Simulation summary

tetragonal AgHg2AlTe4 in I-42m, Pb on the Ag site (PbAg), 1 in 4
functional: HSE
remark: doubtful: it includes the strain energy of another functional's geometry
substitution energy: 1.30 eV

rhombohedral ScCsSe2 in R-3m
functional: GGA-PBEsol
lowest optical-branch frequency at the BZ center (negative for an imaginary mode): 61.77 cm⁻¹

CaAlH5 in P21/c
functional: r²SCAN
average volume of calcium atoms by Bader partitioning: 13.1 Å³
average volume of aluminum atoms by Bader partitioning: 4.5 Å³
average volume of hydrogen atoms by Bader partitioning: 10.3 Å³

orthorhombic Mg4Al (011) in Immm, Mg termination above Mg and Al
functional: r²SCAN
vacuum work function: 3.52 eV

Ba9Ge4O in I4/m
functional: r²SCAN+SOC
remark: The undoped crystal's own electrons and holes change the coefficient by 10 μV/K or more up to 10¹⁸ per cm³ at 300 K, up to 10²⁰ at 600 K and up to 10²⁰ at 900 K, and the second set's often at heavier doping and lower temperature too. Those values, of which some even have their sign reversed, hang on the gap, and on giving electrons and holes the same relaxation time. r2SCAN usually makes a gap too narrow. HSE06 gives these bands a gap of 0.39 eV
intrinsic a-axis thermopower at room temperature: -387 μV/K
intrinsic a-axis thermopower at 600 K: -242 μV/K
intrinsic a-axis thermopower at 900 K: -190 μV/K
undoped c-axis Seebeck coefficient at room temperature: -237 μV/K
undoped c-axis Seebeck coefficient at 600 K: -165 μV/K
undoped c-axis Seebeck coefficient at 900 K: -106 μV/K

monoclinic C10H8Br2CuN2 in C2/c
functional: r²SCAN+rVV10
N local moment: 0.05 μ_B
Cu local moment: 0.58 μ_B
Br local moment: 0.09 μ_B

Sr4GeP4 in P-43n
functional: r²SCAN+rVV10
ratio of bulk to shear moduli (K/G): 1.62
longitudinal wave velocity: 5.09 km s⁻¹
shear-wave speed cs: 2.97 km s⁻¹
Debye sound velocity vD: 3.29 km s⁻¹
θ_Debye: 326 K
glass limit of κ_lat: 0.68 W m⁻¹ K⁻¹

stannite Cu2ZnGeSe4 in I-42m, Cu on Zn's site, in the growth that favours it most
functional: r²SCAN with HSE06 band edges
midgap formation energy: 0.11 eV

trigonal LiCaCeCl6 in P-31c
functional: HSE
computed E_gap: 4.81 eV

orthorhombic Ba5In4Te4S7 in Imm2, on the r2SCAN+rVV10 structure
functional: r²SCANh
computed E_gap: 2.19 eV
experiment: band gap 2.13 eV (optical absorption edge)

monoclinic AlNbO4, Ta on the Nb site (TaNb), 1 in 6
functional: HSE
computed widest band gap in the vicinity of the Fermi level: 5.162 eV
computed energy gap between occupied and unoccupied states: 5.162 eV

1T-PtS2
functional: r²SCAN+D3(BJ)
mean atomic volume: 18.5 Å³/atom
experiment: volume 18.26 Å³/atom (diffraction)

tetragonal LaCuGa2Al in I-4m2
functional: PET-OMat-S (machine-learned potential)
lowest optical-branch frequency at the BZ center (negative for an imaginary mode): 59.45 cm⁻¹

tetragonal Ta6FeRu in I4/mmm
functional: r²SCAN+SOC
MAE per unit volume: -1.12 MJ/m³
MCA energy: -0.92 meV per magnetic atom

orthorhombic CoNi14Ga in Amm2
functional: r²SCAN
Ga 4p PDOS per atom integrated over occupied states: 2.8
barycentre of the filled part of the Ga 4p band referenced to the Fermi energy: -4.61 eV

tetragonal BaPaPO2 in P4mm
functional: r²SCAN
electric field gradient (EFG) Vzz at phosphorus nuclei: -0.25 ×10²¹ V/m²
P-site field-gradient asymmetry parameter: 0.00
electric field gradient (EFG) Vzz at oxygen nuclei: 0.71 ×10²¹ V/m²
O-site field-gradient asymmetry parameter: 0.31
magnitude of the O quadrupole coupling constant: 0.437 MHz
maximum oxygen nuclear quadrupole resonance (NQR) frequency: 0.129 MHz

low-pressure Mg3BN3 (10-10), Mg2N termination above Mg2B2N4, from the bulk band edges
functional: r²SCAN
surface IP: 4.05 eV

monoclinic TiS2Br2 in C2/m, on the lattice of ZrS2Br2
functional: PBEsol+DMFT
highest long-lived on-site d-electron moment in the paramagnetic (PM) phase: 0.068 μ_B
largest instantaneous d-shell magnetic moment: 1.405 μ_B

cubic ScNiAs in F-43m
functional: r²SCAN
longitudinal piezoelectric e constant maximised over direction: 0.45 C/m2
maximum longitudinal piezoelectric strain coefficient: 2.9 pC/N
largest shear piezoelectric strain coefficient: 5.0 pC/N
abs(dh): 0.0 pC/N
maximum longitudinal g coefficient: 16.3 mV m/N
maximum thickness-mode electromechanical coupling coefficient k_t²: 0.5 %

MgNb2O6 in Pbcn
functional: HSEsol
computed Eg^dir: 5.30 eV
experiment: optical gap 4.2 eV (single crystal, 15 K, optical absorption edge)

monoclinic Sr2HgO2Cl2 in C2/m, +0.5% biaxial strain in the (001) plane
functional: r²SCAN
lowest optical-branch frequency at the BZ center (negative for an imaginary mode): 36.78 cm⁻¹
mean high-frequency relative permittivity: 3.309
directionally averaged long-wavelength refractive index: 1.819

monoclinic Cs2K4Be2O5 in C2/m
functional: r²SCAN shifted to the HSE06 gap
n (E ∥ b, λ = 589 nm): 1.74
589 nm refractive index for polarization 36° off the c-axis: 1.74
index of refraction at 31° to the a-axis for a wavelength of 589 nm: 1.77

hexagonal Al5C3N(0001)/tetragonal PbTiO3(100) junction
functional: r²SCAN+rVV10 with HSE06 band edges
valence band offset Ev(film) − Ev(substrate): 1.28 eV
conduction band offset Ec(film) − Ec(substrate): 0.72 eV

orthorhombic SrSc2S4 in Pnma, electron carriers
functional: HSE06+SOC
Seebeck coefficient S at T = 900 K and doping concentration 1e+18 cm⁻³: -591 μV/K
Seebeck coefficient S at T = 900 K and doping concentration 1e+19 cm⁻³: -394 μV/K
Seebeck coefficient S at T = 900 K and doping concentration 1e+20 cm⁻³: -205 μV/K
Seebeck coefficient S at T = 900 K and doping concentration 1e+21 cm⁻³: -82 μV/K